DFT results

We ran r²SCAN on the (210) surface of Mg2NiRh5B2 [P4/mbm] (ending in Mg over 2 Rh (out of NiRh3) and Mg) and found that its work function is 4.29 eV.
We ran r²SCAN on recoil-free γ-ray resonance absorption by iridium-193 in potassium sodium iridium oxide (K3NaIrO6) [R-3c, #167] and found that its isomer shift against Ir metal (Ir) is 2.51 mm/s.
When the (010) surface of Ba-Ca-Zn compound BaCaZn [C2/m, #12] (4.4 Å thick film) is calculated with r²SCAN, the calculated band gap is 0.00 eV.
We ran r²SCAN+U on FeInO3 [P63/mmc] and found that its density is 6.14 g/cm³ and its energy above competing phases is 29 meV/atom.
We ran r²SCAN+rVV10 on KCaInCl4 [I4mm] and found that its hole mass (in the ab plane) is 1.4 m_e and its hole mass (along c) is 15 m_e.
We ran r²SCAN on Y4GeCSb [Cmcm] and found that its absorption of a small sphere in water (400 to 700 nm) is 14 μm²/μm³ and its absorption of a small sphere in water (700 to 1350 nm) is 7.8 μm²/μm³.
We ran r²SCAN+rVV10 on Rb3SbTe3Se [R3m, #160] and found that its shear modulus is 4 GPa and its Young's modulus is 10 GPa.
When V_{B} in Ba2Mg(BO3)2 [R-3m, #166] (in the growth limit that most favours this defect) is calculated with r²SCAN with HSE06 band edges (remark: further charges may be stable), the formation energy with Fermi level in mid gap is 0.71 eV.
We ran r²SCAN with HSE06 band edges on Mg_{Cu} in Cu3N (copper nitride) [Pm-3m, #221] (remark: further charges may be stable) and found that its transition level above valence band (+1/0) is 0.85 eV and its transition level below conduction band (+1/0) is 0.02 eV.
When neutral V_{La} in Ca-La-Rh compound CaLaRh2 [P4/mmm, #123] (32 atoms per supercell) is calculated with r²SCAN, the density of states within about 0.4 eV of the Fermi level is 0.494 states/eV per atom.
We ran r²SCAN on A15 Zr3Sn and found that its volume is 22.4 Å³ per atom. In the lab, Zr3Sn (Pm-3n) shows a volume of 22.31 Å³/atom (diffraction).
We ran r²SCAN+rVV10 on C7H7Cl2CuN7 [P-1, #2] and found that its field gradient Vzz (Cu) is 14.7 ×10²¹ V/m², its field gradient's asymmetry (Cu) is 0.50, its quadrupole coupling size (Cu) is 78.2 MHz and its highest NQR line (Cu) is 40.7 MHz.
We ran r²SCAN on palladium gold selenide (Pd5AuSe8) [F-43m, #216] and found that its states at the Fermi level per eV per atom of its element (Pd 4d) is 0.43, its states at the Fermi level per eV per atom of its element (Au 5d) is 0.24 and its states at the Fermi level per eV per atom of its element (Se 4p) is 0.48.
We ran PET-MAD-S 1.6 (machine-learned potential) on the Y-Au-Al compound YAu2Al2 [I4/mmm, #139] and found that its lowest optical phonon at the zone centre (negative if imaginary) is 71.25 cm⁻¹.
When Si(001) contacted by Ru2Si, with Er segregated at the interface is calculated with r²SCAN with HSE06 band edges (remark: this method failed its lab check; 4f levels left out), the electron barrier is 0.55 eV and the hole barrier is 0.56 eV.
We ran r²SCAN+rVV10 on Pb_{Cu} in strontium copper arsenide (SrCuAs) [P6_3/mmc, #194] (1 of 8 replaced) and found that its substitution energy is 1.83 eV.
We ran r²SCAN on Al3NPSb [P3m1, #156] and found that its volume is 19.4 Å³ per atom.
We ran HSE06 on LaScO2Te [I4mm, #107] and found that its calculated smallest direct gap is 2.554 eV and its hole mass (harmonic mean over directions) is 0.478 m_e.
When diamond(001) contacted by ZrSi is calculated with r²SCAN, the interface energy is 2.87 J/m².
When Be_{Ga} (site 8 of 8) in ordered GaAs0.5Sb0.5 [Cm, #8] (1 of 24 replaced) is calculated with HSE06, the calculated widest gap near the Fermi level is 0.708 eV and the calculated gap between filled and empty levels is 0.000 eV. As measured, undoped GaAs0.5Sb0.5 (alloy, F-43m) has a band gap of 0.81 eV.
We ran r²SCAN on the Er-Ni-Au compound ErNi4Au [F-43m, #216] and found that its plasma frequency is 3.17 eV, its rms Fermi velocity is 2.38 ×10⁵ m/s, its resistivity times mean free path is 15.0 ×10⁻¹⁶ Ω m² and its spin polarisation of current is -7 %.
When C8H20N2O10 [P2_1/c, #14] is calculated with r²SCAN+rVV10, the energy above hull is 130 meV/atom, the cohesive energy is 4.36 eV/atom and the density is 1.54 g/cm³.
When negative charge carriers (e⁻) in CsBr3 (cesium tribromide) [Pnma, #62] is calculated with r²SCAN + SOC (remark: The electrons are so heavy that they may hop rather than move in bands, which the calculation assumes), the Seebeck coefficient at 600 K (doping 1e+18 per cm³) is -795 μV/K, the Seebeck coefficient at 600 K (doping 1e+19 per cm³) is -597 μV/K, the Seebeck coefficient at 600 K (doping 1e+20 per cm³) is -398 μV/K and the Seebeck coefficient at 600 K (doping 1e+21 per cm³) is -196 μV/K.
When K2CO3 [P63/mmc] is calculated with r²SCAN, the electron mass (in the ab plane) is 0.69 m_e and the electron mass (along c) is 0.49 m_e.